Simulation summary

Formula	Space group	Case	measured	Method	Remark	Result
Fm3̄m K₂Te(110)/F4̄3m LiAlGe(110), lattice match 2	-	-	-	r²SCAN+rVV10	-	work of separation 0.457 J/m²; shortest distance across 2.68 Å; interface dipole -1.38 eV
MgZrN₂	R3̄m, #166	-2% (0001) biaxial strain	-	hybrid DFT (HSE06)	-	theoretical band gap 1.85 eV
Mn₇PdN₂	P4/mmm, #123	-	-	MACE-MPA-0 (machine-learned potential)	not the ground state	volume 11.0 Å³ per atom
Fd3̄m LaNi₂(100)/I4̄2m Cu₂ZnGeS₄(001)	-	-	-	r²SCAN+rVV10	-	shortest distance across 2.39 Å
orthorhombic Ti₃Sn	-	-	-	DFT (r2SCAN)	-	log moment slope with log volume 3.33; hydrostatic bulk modulus 109 GPa
galaxite (MnAl₂O₄)	-	(110) surface, terminated by half a plane of Al, with O beneath	-	r²SCAN+U	-	surface energy 2.13 J/m²
Y₂ZnS₄	Pnma, #62	V(Y) center, 4c site (0.23, 0.25, 0.49)	-	r²SCAN with HSE06 band edges	-	zero phonon line (electron capture at charge +1) 1.88 eV; relaxation energy (electron capture at charge +1) 1.33 eV; mean phonon energy (electron capture at charge +1) 23 meV; lower bound on the Huang Rhys factor (electron capture at charge +1) 58.0; classical barrier to nonradiative capture (electron capture at charge +1) 0.06 eV
Ni₃Sn₄	C2/m, #12	-	formation enthalpy = -177.3 kJ/mol	B3LYP	-	formation energy -0.10 eV per atom
RbSH	P2₁/m, #11	electron carriers	-	HSE06 + SOC	-	Seebeck coefficient at 900 K (doping 1e+18 per cm³) -518 μV/K; Seebeck coefficient at 900 K (doping 1e+19 per cm³) -322 μV/K; Seebeck coefficient at 900 K (doping 1e+20 per cm³) -146 μV/K
Ba₂VOF₆	Cc, #9	-	-	r²SCAN+U and HSE06	signs depend on the cell's orientation	piezoelectric strain coefficient (d31) -1.0 pC/N; piezoelectric strain coefficient (d32) -2.9 pC/N; piezoelectric strain coefficient (d33) 6.0 pC/N; piezoelectric strain coefficient (d35) -8.7 pC/N
SrMg₅Pt₂	Immm, #71	-	-	DFT (r2SCAN)	-	bulk modulus 51 GPa
Li₃Rh₂Al₄	P3̄m1, #164	-	-	DFT (r2SCAN)	-	interband ε2 (3 eV) 4.8; interband ε2 (5 eV) 6.9
chalcopyrite ZnSnP₂	I4̄2d, #122	-	bulk modulus = 69.4 GPa (chalcopyrite, 298 K)	RPBE	-	bulk modulus 59 GPa
Ni₂AuGa	-	(100)-oriented film, ~9 Å thick, indexed on the ordered crystal's axes, outermost Ni replaced by Pt	-	hybrid DFT (HSE06)	-	work function 4.77 eV
Mg2Al2S3Te2	P-3m1	-	-	HSE06+D3	-	volume 23.9 Å³ per atom
YRuZn	P6̄m2, #187	-	-	DFT (PBEsol)	-	bulk modulus 111 GPa